Computed values

When Mn6AlB2 (I4/mcm) is calculated with r2SCAN, the maximum local magnetic moment is 2.73 Bohr magnetons, the μ_0M_s is 0.00 T, the magnitude of the spin polarization at the Fermi level is 0.0 % and the energetic preference for ferromagnetism over the lowest-lying alternative ordering is -118 meV per magnetic atom. When TlBiO2 (P2) is calculated with HSE06, the theoretical band gap is 2.54 eV. When hexagonal CoS is calculated with r2SCAN, the maximum local magnetic moment is 1.31 Bohr magnetons, the μ_0M_s is 0.00 T, the magnitude of the spin polarization at the Fermi level is 0.0 % and the energetic preference for ferromagnetism over the lowest-lying alternative ordering is -28 meV per magnetic atom. When K2MoO3F2 (Pna21) is calculated with r2SCAN, the minimum principal piezoelectric strain coefficient for a field along the polar axis is -9.1 pC/N, the maximum thickness-shear electromechanical coupling coefficient k² is 7.3 %, the maximum effective transverse piezoelectric coefficient e31,f is 0.48 C/m² and the max. harvester FoM e31,f²/ε is 2.8 GPa. We ran LDA on a sheet of β-GaS (#194) (4 layers) and found that its cleaving energy is 0.14 J m-2. We ran PET-OMat-S (machine-learned potential) on Hg4S2SeTe (#156) and found that its minimum optical phonon frequency ω_min at the Γ point (imaginary modes negative) is 18.26 cm^-1. When orthorhombic YMnO3 is calculated with r²SCAN+U, the maximum local magnetic moment is 3.35 Bohr magnetons, the μ_0M_s is 0.82 T and the energetic preference for ferromagnetism over the lowest-lying alternative ordering is 4.5 meV per magnetic atom. As measured, it has an ordered moment of 3.89 μB (for Mn, the amplitude of a sinusoidal modulation, at 1.7 K, by neutron diffraction, on a polycrystal). As measured, YMnO3 (hexagonal, P63cm) has a saturation moment per atom of 0.04 μB (in a saturating field, average per Mn over oxygen-deficient strained film on Al2O3 with coexisting ferromagnetic and antiferromagnetic regions, SQUID magnetometry). When Na3SbS4 (#217) is calculated with r²SCAN+rVV10, the magnetization M is 0.00 μB/atom. We ran r2SCAN on Sr2GeSe4 (#40) (temperature: 300) and found that its τ_4ph⁻¹/τ_tot⁻¹ for heat-carrying modes (r2SCAN-BTE, T = 300 K) is 20 % and its cutoff MFP giving half of the total lattice thermal conductivity at 300 K by the BTE with the r2SCAN meta-GGA is 3.3 nm. We ran PBEsol on 4H-Ag (#194) (-4.5% biaxial strain in the (0001) plane) and found that its cell length a is 2.725 Å, its c lattice constant is 9.764 Å, its density ρ is 11.41 g/cm^3, its average nearest-neighbour interatomic distance is 2.725 Å, its min. Ag–1NN distance is 2.725 Å and its maximum first-shell Ag–neighbour separation r_max is 2.904 Å. In experiments on unstrained Ag (P63/mmc), a = 2.886, c = 10 Å (diffraction). In experiments on unstrained Ag (cubic close-packed, Fm-3m), the density is 10.5 g/cm³. When post-perovskite Al2O3 is calculated with r2SCAN, the density ρ is 4.14 g/cm^3, the ΔE vs. competing phases is 293 meV atom⁻¹ and the atomisation energy per atom is 6.16 eV per atom. In the lab, Al2O3 (phase not stated) shows a density of 4 g/cm³ (300 K) and a cohesive energy of 3081.9 kJ/mol (atomization enthalpy from thermochemical formation enthalpies). When Mg2Fe3CrO8 (R-3m) is calculated with r²SCAN+U, the density ρ is 4.38 g/cm^3 and the ΔE vs. competing phases is 28 meV atom⁻¹. We ran r2SCAN on VGaB2 (P3m1) and found that its ΔEf is -0.34 eV per atom. When BeZnSTe (R3m) is calculated with PBEsol, the compression modulus is 63 GPa. When Nb4ZrN5 (#166) is calculated with PET-OMat-S (machine-learned potential), the ΔEf is -1.09 eV per atom. When a 4H-SiC sample with 10^20.65 aluminum impurity atoms per cubic centimeter, grown at an anion share of 1 and a temperature of 2200 °C is calculated with r²SCAN, the decimal logarithm of the hole number density per cubic centimetre is 20.65, the log10 of the solubility limit in cm⁻³ is 20.65 and the dopant chemical potential relative to saturation is -0.00197 eV. When InGa2P3 (#156) is calculated with PBEsol (remark: doubtful), the εs is 13.6. We ran r2SCAN on L12 ScIn3 and found that its ΔEf is -0.40 eV per atom. When P (#220) is calculated with r²SCAN+rVV10, the mean atomic volume is 16.8 Å3/atom. In experiments on P (Cmce), the volume is 19.03 Å³/atom (293 K, diffraction). We ran r2SCAN on BaSiAs2 (#119) and found that its mean atomic volume is 25.5 Å3/atom. When O3-NaCoO2 (R-3m) is calculated with LDA, the theoretical band gap is 0.76 eV. When LiIrBe2 (#225) is calculated with r2SCAN, the density ρ is 8.81 g/cm^3, the atomisation energy per atom is 4.47 eV per atom and the Fermi-level density of states is 0.23 per eV per atom. When MnTiO4 (Cmmm) is calculated with r²SCAN+U, the mean atomic volume is 9.9 Å3/atom. We ran GW (G₀W₀@r²SCAN) on RbLuMg2Se4 (#166) and found that its theoretical band gap is 3.99 eV.